Computed values

Re3B (C2/m) was studied in r2SCAN, where its average volume per atom equals 12.3 Å3/atom. In experiments on Re3B (Cmcm), the volume is 12.21 Å³/atom (diffraction).